First-principles data

formula & symmetry & case & experiment & method & remark & result \\
\hline
HgZrF$_6$ & Fm$\bar{3}$m, cubic & - & - & r2SCAN meta-GGA & - & K/G 5.01; longitudinal sound velocity 4.61 km s⁻¹; S-wave velocity V$_S$ 1.83 km s⁻¹; mean sound speed 2.08 km s⁻¹; T$_D$ 228 K; lower limit of lattice thermal conductivity 0.63 W/(m·K) \\
SrTiGeO$_5$ & P2$_1$/c, monoclinic & mobile electrons & - & HSE06 + SOC & - & Seebeck coefficient S at T = 600 K and doping concentration 1e+18 cm⁻³ -672 uV/K; Seebeck coefficient S at T = 600 K and doping concentration 1e+19 cm⁻³ -474 uV/K; Seebeck coefficient S at T = 600 K and doping concentration 1e+20 cm⁻³ -284 uV/K; Seebeck coefficient S at T = 600 K and doping concentration 1e+21 cm⁻³ -130 uV/K \\
Na2AgSb & Cmcm & - & - & r²SCAN+rVV10 & without LO-TO splitting & maximum zone-center phonon frequency (no LO-TO splitting) 211 cm-1 \\
Sr2GaAsTe5 & Cmc21 & - & - & r²SCAN+rVV10 shifted to the HSE06 gap & - & zero-frequency electronic refractive index 3.38; optical dielectric constant 11.4; refractive index n (λ = 589 nm) 5.06; zero-frequency electronic birefringence Δn(0) 0.550; refractive-index anisotropy at 589 nm 2.584; optical absorption edge at 1 μm⁻¹ (direct transitions only) 1.61 eV \\
cubic NdB$_6$(111) on tetragonal TlInSe$_2$(110) & - & - & - & r²SCAN+rVV10 & - & shortest film–substrate distance 2.75 angstrom; interfacial dipole 0.26 eV \\
CuC3N7H4 & P-1 & - & volume 11.46 Å³/atom (173 K, diffraction) & r²SCAN+rVV10 & - & cell volume per atom 10.8 Å³/atom \\
YMnAl$_2$ & Cmcm, orthorhombic & - & - & r2SCAN meta-GGA & - & Y-site V$_{zz}$ -2.90 ×10²¹ V/m²; η$_Q$(Y) 0.37; Mn-site V$_{zz}$ 2.31 ×10²¹ V/m²; η$_Q$(Mn) 0.90; absolute value of eQV_zz/h at the manganese nucleus 18.4 MHz; highest nuclear quadrupole resonance frequency of manganese 4.96 MHz \\
Tm3Mg11 & Immm & - & - & r²SCAN, for the best-conducting or the mean polarisation & - & lowest plasmon energy ħω_p (highest-conductivity or averaged polarization) 11.42 eV \\
LaY$_4$Al$_5$ & P4/mmm, tetragonal & - & - & r2SCAN meta-GGA & metallic, and in good metals electrons carry most of the heat & electronic thermal conductivity at room temperature from the Wiedemann–Franz law (PBEsol) 19 W/(m·K); K/G 1.71; longitudinal sound velocity 5.07 km s⁻¹; S-wave velocity V$_S$ 2.90 km s⁻¹; mean sound speed 3.23 km s⁻¹; T$_D$ 332 K; lower limit of lattice thermal conductivity 0.72 W/(m·K) \\
RuIr$_2$ & P$\bar{3}$m1, trigonal & - & - & optB88-vdW & - & N(E) within ~0.2 eV of E$_F$ 0.917 states/eV per atom; mean Fermi velocity ⟨v$_F$⟩ 6.422 10⁵ m/s \\
Ti$_2$Pd$_4$Au$_3$ & C2/m, monoclinic & - & - & r2SCAN meta-GGA & - & n(Ti 3d) per atom summed over filled states 2.7; mean energy of the filled titanium 3d states measured from the Fermi level -2.24 eV; n(Pd 4d) per atom summed over filled states 9.3; mean energy of the filled palladium 4d states measured from the Fermi level -3.05 eV; n(Au 5d) per atom summed over filled states 9.6; mean energy of the filled gold 5d states measured from the Fermi level -4.90 eV \\
1T'-TaTe$_2$ & C2/m, monoclinic & lanthanum on the tantalum site (site 1 of 2), 1 of 9 replaced & - & HSE06+D3(BJ) & doubtful: it includes the strain energy of another functional's geometry & energy of substitution -0.22 eV \\
V$_3$Sn on Ge(110) & - & - & - & r2SCAN meta-GGA & - & interfacial energy σ 0.72 J/m^2 \\
HfZr$_3$Ag$_8$ & Immm, orthorhombic & - & - & r2SCAN meta-GGA & without LO-TO splitting & maximum zone-center phonon frequency (no LO-TO splitting) 196 cm-1 \\
Ti$_2$Ni$_3$PdAl$_2$ & P$\bar{4}$m2, tetragonal & - & - & r2SCAN meta-GGA & - & average Ti Bader charge 1.44 e; average Ni Bader charge -1.36 e; average Pd Bader charge -1.84 e; average Al Bader charge 1.52 e \\
alpha-quartz SiO$_2$ & P3$_2$21, trigonal & [0001]–[11$\bar{2}$0] shear strain: +1.5% & unstrained SiO2 (quartz, P3121): refractive index 1.544 (at 589 nm, birefringent); unstrained SiO2 (α-quartz, P3121): exciton binding energy 0.6 eV (single crystal, approximate, absorption edge minus first exciton peak) & HSE06+BSE & - & lowest direct exciton binding energy 1.236 eV; n$_{BSE}$(589 nm) 1.595 \\